Computed values

zinc orthosilicate phase II | the RPA on the volume (on r2SCAN's orbitals) | V_RPA: 11.44 A^3/atom; vs experiment: Zn2SiO4 (R-3): volume = 12.42 Å³/atom (diffraction)